Computed values

formula	space group	system	functional	remark	result	experimental value
(011)-oriented Ba$_{2}$ZrF$_{8}$ surface	Pnma, no. 62	F termination above Ba, F, F and 2 F, from the bulk band edges	r2SCAN meta-GGA	-	surface electron affinity (EA) 0.73 eV	-
BaPtPb	P2$_{1}$3, no. 198	-	PET-MAD-S 1.6 (machine-learned potential)	-	modulus of rigidity (Hill average) 11.09 GPa; Hill-averaged Young's modulus 30.72 GPa; elastic stiffness constant C$_{11}$ 59.34 GPa; elastic stiffness constant C$_{12}$ 37.36 GPa; elastic stiffness constant C$_{44}$ 11.15 GPa; Poisson's ratio (Hill) 0.385	-
RbSeO$_{4}$F	P$\bar{1}$, no. 2	-	HSE06+BSE	-	lowest direct exciton binding energy 4.809 eV; lowest bright exciton energy 3.893 eV	-
Cs2NaGaF6	R-3m	electrons	r2SCAN with spin–orbit coupling	-	thermoelectric power (TEP) at 900 K with doping of 1e+18 per cubic centimetre -546 μV K⁻¹; thermoelectric power (TEP) at 900 K with doping of 1e+19 per cubic centimetre -350 μV K⁻¹; thermoelectric power (TEP) at 900 K with doping of 1e+20 per cubic centimetre -165 μV K⁻¹	-
(001)-oriented Hf(SeO$_{3}$)$_{2}$ surface	P2$_{1}$/c, no. 14	Se (out of SeO) termination above O, O (out of SeO) and O	r2SCAN meta-GGA	-	E$_{surf}$ 0.31 J/m2	-
LuSnSbO$_{6}$	P312, no. 149	-	r2SCAN with spin–orbit coupling	-	valence-band spin-splitting energy 18 meV; k-linear spin-splitting coefficient of the valence band 0.22 eV Å; SOC-induced conduction-band spin splitting 0.00 meV	-
(0001)-oriented YPt$_{2}$In surface	P6$_{3}$/mmc, no. 194	half a layer of In termination above Pt	r2SCAN meta-GGA	-	work function Φ 4.12 eV	-
CrNiP	P-62m	-	r2SCAN meta-GGA	-	average QTAIM atomic volume of Cr 9.8 Å3; average QTAIM atomic volume of Ni 10.8 Å3; average QTAIM atomic volume of P 15.2 Å3	-
La$_{2}$ScAlO$_{6}$	P2$_{1}$/c, no. 14	-	r2SCAN meta-GGA	-	second-order elastic constant C$_{11}$ 337 GPa; second-order elastic constant C$_{12}$ 120 GPa; second-order elastic constant C$_{13}$ 132 GPa; second-order elastic constant C$_{22}$ 283 GPa; second-order elastic constant C$_{23}$ 99.7 GPa; second-order elastic constant C$_{33}$ 293 GPa	-
CuGaAl	P4/nmm, no. 129	-	r2SCAN meta-GGA	-	orbital-resolved DOS at E$_{F}$ for Cu 3d (eV⁻¹ per Cu atom) 0.066; orbital-resolved DOS at E$_{F}$ for Ga 4s (eV⁻¹ per Ga atom) 0.068; orbital-resolved DOS at E$_{F}$ for Ga 4p (eV⁻¹ per Ga atom) 0.29; orbital-resolved DOS at E$_{F}$ for Al 3p (eV⁻¹ per Al atom) 0.30	-
Sr$_{3}$PtCu	P2$_{1}$/m, no. 11	-	r2SCAN meta-GGA	-	modulus of elasticity in shear 14.0 GPa; Young's modulus 35.6 GPa; negative ratio of transverse to axial strain 0.27; crystal density 5.28 g/cc; bulk modulus B 25.6 GPa; elastic anisotropy (universal index) 1.2	-
BaCa$_{3}$Pt	Pm$\bar{3}$m, no. 221	-	r2SCAN meta-GGA	-	average Ba Bader charge 0.62 e; average Ca Bader charge 1.07 e; average Pt Bader charge -3.79 e	-
Rh	Fm$\bar{3}$m, no. 225	biaxially strained by +1% in the (110) plane	DFT (PBEsol)	-	atomic volume 13.7 Å3/atom	unstrained Rh (Fm-3m): volume = 13.75 Å³/atom (diffraction)
BaPt$_{2}$Sn$_{2}$	C2/m, no. 12	-	r2SCAN meta-GGA	-	average Ba Bader charge 1.36 e; average Pt Bader charge -1.05 e; average Sn Bader charge 0.37 e	-
Fm$\bar{3}$m Ag (100)/P$\bar{3}$m1 ThCu$_{2}$P$_{2}$ (0001) interface	-	-	r2SCAN+rVV10 with HSE06 band edges	this method failed a lab check: a barrier's change between two metals on one substrate	electron Schottky barrier -0.05 eV; hole Schottky barrier 0.40 eV	-
YOF	P4/n	(111) surface	r2SCAN meta-GGA	-	E$_{surf}$ 1.01 J/m2	-